According to r²SCAN, hexagonal Nb5Si3P (P63/mcm) has a C11 of 327 GPa, a C12 of 145 GPa, a C13 of 154 GPa, a C33 of 211 GPa and a C44 of 107 GPa.
At the r²SCAN level, orthorhombic Ba7Al4Si9 (Fmm2) shows a C44 of 35.0 GPa, a C55 of 29.7 GPa and a C66 of 33.7 GPa.
When Cs2HfF6 (P-3m1) is measured, a = 6.39, c = 5 Å (diffraction). According to optB88-vdW, trigonal cesium hexafluorohafnate (P-3m1) has a lattice parameter a of 6.375 Å and a c-axis lattice parameter of 4.959 Å.
According to r²SCAN, hexagonal Hf6GaSb2 (P-62m) has a Fermi-level density of states g(EF) in the presence of SOC of 0.29 per eV per atom.
According to r²SCAN, hexagonal Mg4MnB10 (P6/mmm) has a maximum ρλ over the transport axes of 71.3 ×10⁻¹⁶ Ω m².
At the r2SCAN+SOC level, tetragonal Bi3O2Se3 (I4/mmm) (remark: The undoped crystal's own electrons and holes change the coefficient by 10 μV/K or more up to 10¹⁹ per cm³ at 300 K, up to 10²⁰ at 600 K and up to 10²⁰ at 900 K, and the second set's often at heavier doping and lower temperature too. Those values, of which some even have their sign reversed, hang on the gap, and on giving electrons and holes the same relaxation time. r2SCAN usually makes a gap too narrow) shows an undoped conductivity σ along lattice vector a divided by scattering time τ at room temperature of 0.76 ×10¹⁸ per Ω m s, an undoped conductivity σ along lattice vector a divided by scattering time τ at 600 K of 5.6 ×10¹⁸ per Ω m s and an undoped conductivity σ along lattice vector a divided by scattering time τ at 900 K of 12 ×10¹⁸ per Ω m s.
At the r2SCAN+rVV10 level, Na2LiInSb2 (Ibam) shows a nearest-neighbour bond length d(In–Sb) of 2.89 Å, a nearest-neighbour bond length d(Li–Sb) of 2.89 Å and a nearest-neighbour bond length d(Na–Sb) of 3.17 Å.
At the r²SCAN level, Sc3RhGa3Ge2 (P-62m) shows a reflectance at 450 nm of 55 %, a reflectance at 550 nm of 49 %, a reflectance at 633 nm of 50 % and a reflectance at 650 nm of 51 %.
At the r²SCAN level, the (111) surface plane of spinel CdSc2S4 shows a surface energy per unit area of 0.84 J/m².
At the r²SCAN level, tetragonal CrMnCuAu (I-4m2) shows a volume-normalised absorption cross-section of a small spherical particle in water over 400–700 nm of 13 μm²/μm³ and a volume-normalised absorption cross-section of a small spherical particle in water over 700–1350 nm of 6.1 μm²/μm³.
According to r²SCAN, KFeP2S7 (C2) has an effective electron mass at 2° to the a direction of 2.1 m_e and an electron effective mass me* along the b direction of 16 m_e.
At the r²SCAN level, monoclinic Hf2Nb4C3As3 (C2/c) shows a Hf 5d PDOS at EF (states/eV/Hf atom) of 0.24, a Nb 4d PDOS at EF (states/eV/Nb atom) of 0.48, a C 2p PDOS at EF (states/eV/C atom) of 0.067, an As 4s PDOS at EF (states/eV/As atom) of 0.011 and an As 4p PDOS at EF (states/eV/As atom) of 0.089.